compound & space group & case & theory & remark & calculated energy band gap [eV] & experimental value \\
\hline
Cs₂Rb₂TeHI & Imm2, no. 44 & - & DD-PBE0 & - & 3.83 & - \\
Y2W2O9 & P21/c & - & HSE & - & 4.69 & - \\
Ag₂HgGeSeTe₃ & Cm, no. 8 & - & HSE & - & 0.42 & - \\
LaCuSn & F-43m, no. 216 & - & LDA & - & 0.00 & - \\
SmPS & Pnma & - & HSE & 4f levels left out & 0.84 & - \\
Pb₂O₃ & P2₁/c, no. 14 & - & G0W0 with spin-orbit coupling & - & 2.22 & - \\
Bi₃SbO₇ & P-1, no. 2 & - & GW (G0W0@r2SCAN) & - & 3.85 & band gap 2.71 eV (powder, UV-vis diffuse reflectance) \\
Ag₃PO₄ & P-43n, no. 218 & - & r²SCAN & - & 0.59 & - \\
Ta₃NbC₂N₂ & P-6m2, no. 187 & - & HSE03 & - & 0.00 & - \\
α-NaVO₃ & C2/c, no. 15 & - & optB88-vdW & - & 3.14 & band gap 3.1 eV (powder, 295 K, diffuse reflectance) \\
W₂CoAl₃ & R-3m, no. 166 & -3% biaxial strain in the (0001) plane & LDA & - & 0.00 & - \\
Hf₅ScRu₄Ga₂ & I4/mmm, no. 139 & - & GGA-PBEsol & - & 0.00 & - \\
VO₂(R) & - & at 4.5 GPa & WC & - & 0.00 & VO2 (phase not stated) at ambient pressure: band gap 0.6 eV (approximate value) \\
RhTe6I3 & R-3c & - & HSE & - & 1.43 & - \\
Ba2CaAs2 & P21/c & - & HSE & - & 2.09 & - \\
Ba₂YbInSe₅ & Cmc2₁, no. 36 & - & HSE & - & 1.46 & - \\
SiGeS₄ & P2₁, no. 4 & - & HSE06+D3 & - & 3.84 & - \\
RbUZrTe₅ & Pmma, no. 51 & - & HSE & - & 0.00 & - \\
Li₂Y₂USe₆ & C2/m, no. 12 & - & HSE & - & 2.37 & - \\
RuCu₇ & Fm-3m, no. 225 & - & PBEsol+SOC & - & 0.00 & - \\
BiCrPoO₆ & P-31c, no. 163 & - & HSE & - & 1.45 & - \\
Zn₂SnTa₂O₈ & C2/c, no. 15 & - & HSE & - & 3.70 & - \\
Pd2Cu13 & P-1 & +1.5% biaxial strain in the (001) plane & HSE & - & 0.00 & - \\
Li₂TlAg₃Br₆ & C2/m, no. 12 & - & HSE & - & 3.19 & - \\
HfS₂.₂₅Se₀.₇₅ & P2₁/m, no. 11 & random solid solution & HSE & - & 1.79 & - \\
NbWMoSe₆ & Cm, no. 8 & - & HSE & - & 0.00 & - \\
TlPb₂NpCl₈ & Pmmm, no. 47 & - & HSE & - & 3.17 & - \\
SrWO₄ & I4₁/amd, no. 141 & - & HSE12s & - & 6.35 & - \\
ScInO₃ & R-3, no. 148 & - & HSE & - & 4.88 & - \\
MgO & - & +1.5% uniaxial strain along [111] & HSE & - & 6.46 & unstrained MgO (Fm-3m): band gap 7.7 eV (approximate) \\
PdGa₁₅O₁₇F₁₅ & P2, no. 3 & - & HSE & - & 2.37 & - \\
Zn₃Mo₂O₉ & P2₁/m, no. 11 & - & an optimally tuned hybrid with spin-orbit coupling & - & 5.39 & - \\